revPBE run on Ni2 Pd1 in P-3m1, (10-10) face, d_slab = 11.4 Å finished: DOS within ~0.2 eV of E_F = 1.612 states/eV per atom, spin polarization near the Fermi level = -76.37 %, maximum site-projected spin moment = 0.876 μ_B
r2SCAN+rVV10 run on Cu1 Ga1 K2 P2 in Pnma finished: calculated Kane energy at the minimum direct band gap = 0.00 eV
r2SCAN+rVV10 run on benitoite-type TlGe3TaO9 finished: formation energy = -2.07 eV atom⁻¹
r²SCAN run on BaGaF5 in P212121 finished: calculated min. direct gap = 7.11 eV
HSE run on KCuS in Pnma finished: calculated min. direct gap = 2.99 eV
GGA-PBEsol run on kotulskite (PdTe) in P63/mmc finished: DOS within ~0.2 eV of E_F = 0.488 states/eV per atom, ⟨v_F⟩ = 6.029 10⁵ m/s, isotropically averaged Drude plasma energy = 5.924 eV, in-plane Drude plasma frequency = 5.432 eV, c-axis Drude plasma frequency = 6.802 eV, mean ρ_0 × λ over crystal directions = 9.406 10⁻¹⁶ Ω m²
GGA-PBEsol run on antifluorite lithium selenide, under uniaxial strain of +1% in the [111] direction finished: minimum optical phonon frequency ω_min at the Γ point (imaginary modes negative) = 274.8 cm-1, isotropic average of the lattice thermal conductivity tensor at 300 K = 10.15 W/(m·K), κ_L perpendicular to c at 300 K = 10.08 W/(m·K), lattice thermal conductivity κ_L along c at 300 K = 10.30 W/(m·K), mean κ_lat of the monoisotopic crystal at T = 300 K = 11.02 W/(m·K)
r²SCAN run on In1 O4 W1 in P-1 finished: D_calc = 8.41 g cm⁻³, energy relative to the most stable decomposition products = 45 meV per atom, cohesive energy (E_coh) = 5.66 eV atom⁻¹
GGA-PBEsol run on Al1 B1 P2 in P-4m2 finished: CBM effective mass = 0.44 mₑ
GGA-PBEsol run on AlI in P63/mmc finished: Debye temperature from elastic wave velocities = 144.4 K
r2SCAN+U+rVV10 run on Cs1 F3 V1 in P6_3/mmc finished: maximum magnetic moment on an individual atom = 2.20 μ_B, saturation magnetic polarisation J_s = 0.00 T, energy gain of the FM state over the most stable alternative spin configuration = -137 meV per magnetic atom
r2SCAN+rVV10 run on Ba1 Ir2 in Fd-3m finished: formation energy = -0.11 eV atom⁻¹
r2SCAN, from the optical spectrum run on Pt1 Rh1 Zn2 in Fm-3m finished: Drude plasma energy ħω_p = 6.03 eV
r²SCAN run on rock-salt cesium bromide in Fm-3m, nonmagnetic calculation finished: D_calc = 3.61 g cm⁻³, cohesive energy (E_coh) = 3.03 eV atom⁻¹ [expt.: CsBr (Pm-3m): density = 4.456 g/cm³ (single crystal, 298 K), cohesive energy = 141.9 kcal/mol]
RPBE+D3 run on cesium auride in Pm-3m, (110)-plane biaxial strain: -2.4% finished: mean atomic volume = 44.8 Å^3/atom [expt.: unstrained CsAu (Pm-3m): volume = 38.60 Å³/atom (293 K, diffraction)]
GGA-PBE run on In1 Li1 in Pm-3m, in the unit cell of LiAg finished: DOS within ~0.2 eV of E_F = 0.235 states/eV per atom, ⟨v_F⟩ = 13.18 10⁵ m/s, isotropically averaged Drude plasma energy = 8.351 eV, mean ρ_0 × λ over crystal directions = 9.691 10⁻¹⁶ Ω m²
r²SCAN run on O1 Si3 Ti5 in P6_3/mcm finished: D_calc = 4.64 g cm⁻³, energy relative to the most stable decomposition products = -54 meV per atom, cohesive energy (E_coh) = 5.79 eV atom⁻¹, total density of states (TDOS) at E_F = 0.53 per eV per atom
GGA-PBE run on Ca2 N2 Zn1 in I4/mmm finished: formation energy = -0.70 eV atom⁻¹ [expt.: formation enthalpy = -379 kJ/mol (298 K, calorimetry)]
r²SCAN run on lanthanum fluoride in Pmmn finished: calculated min. direct gap = 6.33 eV [expt.: LaF3 (P-3c1): band gap = 10.0 eV (approximate)]
PBEsol+DMFT at 600 K with a fixed double counting run on Co3 N1 Pt1 in Pm-3m, double counting: fixed, kelvin: 600 finished: smaller of the magnetic-ion shares of the valence and conduction band edge states in DMFT, taken as 0 when no gap exists or a wide band sets it = 0.0 %
r²SCAN run on Mo1 N3 Na3 in Cc (remark: without LO-TO splitting) finished: top zone-centre optical mode = 954 cm-1
PBE+SOC run on zinc-blende ZnS in F-43m finished: calculated band-gap energy = 2.12 eV [expt.: band gap = 3.85 eV (zincblende, 19 K, measured value quoted from literature)]
r2SCAN+rVV10 run on Cr1 F3 Na1 in C2/c finished: D_calc = 3.42 g cm⁻³, energy relative to the most stable decomposition products = 117 meV per atom, cohesive energy (E_coh) = 4.31 eV atom⁻¹
G₀W₀@r2SCAN (with r2SCAN's spin-orbit coupling added) run on Hg2GeF6 in R3m finished: calculated minimum direct band gap (G0W0+SOC) = 4.51 eV, lowest direct bandgap relative to the fundamental bandgap (one-shot GW with spin-orbit interaction) = 0.39 eV
MACE-MPA-0 (machine-learned potential) run on Mg6S5Te in P3m1 finished: G_VRH = 15.35 GPa, isotropic Young's modulus in the Voigt–Reuss–Hill (VRH) scheme = 41.69 GPa, stiffness matrix element C11 = 70.12 GPa, stiffness matrix element C12 = 39.12 GPa, stiffness matrix element C13 = 37.19 GPa, stiffness matrix element C33 = 72.62 GPa
r²SCAN run on Al1 Si2 Ti5 Y2 in I4/mmm, (001) face finished: work function = 2.53 eV
r2SCAN+rVV10 run on Cs2 Hf1 P2 in Ibam finished: calculated band-gap energy = 1.00 eV
r²SCAN run on Hf5Pd4Au2Sn6 in Cm finished: D_calc = 10.48 g cm⁻³, cohesive energy (E_coh) = 4.96 eV atom⁻¹, total density of states (TDOS) at E_F = 0.502 per eV per atom
r²SCAN run on La3FeN5 in I4/mcm finished: maximum magnetic moment on an individual atom = 1.26 μ_B, saturation magnetic polarisation J_s = 0.00 T, abs(P(E_F)) = 0.0 %, energy gain of the FM state over the most stable alternative spin configuration = -41.1 meV per magnetic atom
r²SCAN run on F1 O2 Rb1 Te1 in Cm finished: magnetic moment per atom = 0.00 μ_B/atom
r2SCAN with independent particles and HSE06's gap run on GST in P3m1, gap: HSE06, wavelength: 589, thickness: 500 finished: high-frequency dielectric constant ε_∞ in the independent-particle approximation = 42.26 [expt.: Ge2Sb2Te5 (alloy, Fm-3m): electronic permittivity = 37.1 (film, FTIR reflectance and ellipsometry)]
r²SCAN run on Ge11 Sn5 in Pmm2, neutral vacant germanium site (site 4 of 7), 32-atom host supercell, Sn-rich regime (remark: doubtful: it includes the strain energy of another functional's geometry) finished: formation enthalpy = 1.89 eV